DFT results

crystal & space group & case & lab value & method & remark & result \\
\hline
M-YTaO4 & C2/c & Mg on Y's site, in the growth that favours it most & - & r2SCAN with HSE06 band edges & further charges may be stable & E_f(q = +1, E_F = E_VBM) 2.37 eV; E_f(q = -1, E_F = E_VBM) 3.49 eV \\
BaV4O8 & C2/m & - & - & r2SCAN+U & - & VB effective density of states at 300 K 6.9e+19 per cm³; VB1–VB2 splitting in the spin channel of the VBM 0.26 eV; splitting between the highest spin-up and highest spin-down valence states 2.43 eV \\
KMgBi & P4/nmm & - & - & HSE06 with spin–orbit coupling & - & intrinsic S at 300 K -428 μV K⁻¹; intrinsic S at 600 K -226 μV K⁻¹; intrinsic S at 900 K -167 μV K⁻¹ \\
Ba2Pd6AgSb & C2/m & - & - & DFT-r2SCAN & - & d_NN(Pd–Sb) 2.58 Å; d_NN(Pd–Ag) 2.72 Å; d_NN(Ba–Pd) 3.32 Å \\
Ba3HfMn2O9 & P-3m1 & +4.5% shear strain between [0001] and [11-20] & - & DFT-HSE06 & - & calculated energy band gap 2.57 eV \\
Li2O & I41/amd & - & Li2O (Fm-3m): electronic permittivity = 2.68 (infrared reflectivity) & DFT-r2SCAN & - & electronic part of the relative permittivity at the r²SCAN level 2.63 \\
MnAl3 & P42/mnm & - & - & DFT-HSE06 & - & net magnetic moment μ 0.25 μB per atom \\
Mn3Fe8Si5 & Pm-3m & - & - & DFT-PBEsol & - & Drude plasma frequency for carriers of each spin separately 1.1 eV; density of states at the Fermi level per spin 0.32 per eV per atom; λ_e-ph (spin-up and spin-down carriers, each) 0.54; λ_tr (each spin) 0.46 \\
Ca2Pt2Li & Immm & - & - & PET-OMat-S (machine-learned potential) & - & bulk elastic modulus 66 GPa \\
Ca3Mg2Ag7 & R-3m & - & - & DFT-r2SCAN & - & electric field gradient (EFG) V_zz at magnesium nuclei -0.82 ×10²¹ V/m²; EFG asymmetry parameter η at the Mg site 0.00; Mg quadrupolar coupling constant C_Q (absolute value) 3.95 MHz; highest NQR transition frequency for Mg 1.19 MHz \\
Sr9Pb3Ir8O36 & R3 & - & - & DFT-r2SCAN & - & bulk elastic modulus 33 GPa \\
La2HfO5 & Cmcm & - & - & DFT-r2SCAN & - & SOC-corrected cohesive energy 7.18 eV per atom \\